First-principles data

LaZr2Ir2 (I4/mmm, No. 139), at 1 gigapascals by LDA → calculated band gap 0.00 eV
BaV6O11 (Cmcm, No. 63) by r²SCAN+U → calculated band gap 0.37 eV
GaSnBr3 (R3c, No. 161) by r²SCAN+rVV10 → calculated band gap 2.94 eV
InZrCu4 (F-43m, No. 216) by r²SCAN+rVV10 → calculated band gap 0.00 eV
K3B6O10Br (R3m, No. 160), at the r²SCAN equilibrium geometry by G0W0@r²SCAN → calculated band gap 8.58 eV
CdNpO4 (Cmmm) by HSE → calculated band gap 3.26 eV
NiAs-type IrSn (P63/mmc, No. 194) by HSE → calculated band gap 0.00 eV
In4Ga3P3As4 (R3m, No. 160) by revTPSS (remark: doubtful: the gap is so narrow that the bands may be crossed or inverted) → calculated band gap 0.08 eV
Ba2Ag4Sn2SeS5Te2 (P1, No. 1) by HSE → calculated band gap 1.29 eV
CaBi2Se4 (Pm, No. 6) by HSE → calculated band gap 1.10 eV
Sr3BiN (Pm-3m, No. 221) by r²SCAN+rVV10 → calculated band gap 0.54 eV [observed: band gap = 0.89 eV (powder, diffuse reflectance)]
NiGa2MoO6 (C2/c, No. 15) by HSE → calculated band gap 2.07 eV
C24H16 (P21, No. 4), at 8 gigapascals by non-SCC DFTB+LJ (tight binding) → calculated band gap 1.31 eV [observed: C24H16 (P21): optical gap = 2.21 eV (film, UV-vis absorption onset)]
CoGe2N2S2 (C2/m, No. 12), at 2 gigapascals by HSE (remark: doubtful: a missing or small moment may come from starting with too little spin, or none) → calculated band gap 0.00 eV
RbTlSe5 (Cm) by HSE → calculated band gap 1.22 eV
GaAl3InBAs6 (Cm, No. 8) by LDA → calculated band gap 0.21 eV
RbKPtS2 (Imm2, No. 44) by HSE → calculated band gap 2.41 eV
CaPdZnGa2 (I-4m2, No. 119) by r²SCAN-L → calculated band gap 0.00 eV
rorisite (CaClF) by HSE → calculated band gap 7.29 eV
(As4S6)(S8)3 (R3, No. 146) by HSE → calculated band gap 3.44 eV
Zn2GePbP4 (I-4, No. 82) by AK13 → calculated band gap 0.92 eV
Ca3Fe6Sn2O16 (Pm, No. 6) by r²SCAN+U → calculated band gap 1.57 eV
NbRhGe (F-43m, No. 216) by RS-DDH → calculated band gap 0.93 eV
Nb2WTiSi4 (Pmm2, No. 25) by BEEF-vdW → calculated band gap 0.00 eV